Crystal & Symmetry & System & Method & Result & measured \\
\hline
V$_6$IrSi & Pm$\bar{3}$, #200 & - & r2SCAN & volume 13.1 Å³ per atom & - \\
Rb$_3$NbTe$_4$ & Pnma, #62 & - & HSE06 & computed least direct gap 1.89 eV & - \\
LiGeBO$_4$ & P6$_3$, #173 & - & r²SCAN, of the electrons alone, at long wavelengths & birefringence 0.026; refractive index 1.531 & LiGeBO4 (I-4): refractive index = 1.6857 (at 589 nm, middle principal value) \\
Sm$_2$Rh$_{15}$ & R$\bar{3}$m, #166 & - & PBE & volume 16.1 Å³ per atom & - \\
rock-salt BaTe & Fm-3m & +2% biaxial strain in the (110) plane & PET-OMat-S+D3(BJ) (machine-learned potential) & volume 43.9 Å³ per atom & unstrained BaTe (Fm-3m): volume = 42.62 Å³/atom (diffraction) \\
SnSi4C5 & R3m & neutral C vacancy (site 1 of 5), 40-atom cell & LDA & computed gap between filled and empty levels 0.112 eV & - \\
ScSI & Pmmn, #59 & - & a fit to the RPA's screening (on r²SCAN's bands) & inverse range of the screening 1.21 Å⁻¹ & - \\
alpha-TeO$_2$ & - & - & HSE06 & bulk modulus in HSE06 31 GPa; shear modulus in HSE06 26 GPa; Young's modulus in HSE06 61 GPa & bulk modulus = 44.4 GPa (tetragonal), shear modulus = 20.42 GPa (tetragonal, 293 K, Hill average from single-crystal constants, ultrasonic pulse), Young's modulus = 45 GPa \\
Cs3Pd6Te2Se6 & Amm2 & - & r2SCAN & density 5.33 g/cm³; energy above competing phases 55 meV/atom; cohesive energy 3.43 eV/atom; states at Fermi level 0.37 per eV per atom & - \\
Li3Tc3Ir4Ag2 & P-6m2 & - & r2SCAN & formation energy -0.17 eV per atom & - \\
ZnNi$_2$O$_4$ & I4$_1$/amd, #141 & - & PBE & volume 10.1 Å³ per atom & - \\
SrPdSn & Pnma, #62 & - & PBE & density 6.84 g/cm³; energy above competing phases -78 meV/atom; cohesive energy 3.58 eV/atom; states at Fermi level 0.43 per eV per atom & - \\
CaCl$_2$ & P$\bar{6}$2m, #189 & - & r²SCAN+rVV10 & computed band gap 5.02 eV & CaCl2 (Pnnm): band gap = 10.5 eV (single crystal, XPS and quantum yield) \\
CaCdPb2 & P4/mmm & wavelength: 633, thickness: 10 & PBEsol, for the best-conducting or the mean polarisation & energy of the lowest plasmon for the best-conducting or the mean polarisation 11.29 eV & - \\
FeCo$_4$ & P6$_3$/mmc, #194 & - & r2SCAN & net magnetic moment 2.01 μB per atom & Fe0.2Co0.8 (alloy): saturation moment per atom = 1.95 μB \\
double perovskite Cs2NaBiF6 & - & - & r²SCAN+rVV10 & density 5.43 g/cm³; energy above competing phases -19 meV/atom; cohesive energy 3.97 eV/atom & - \\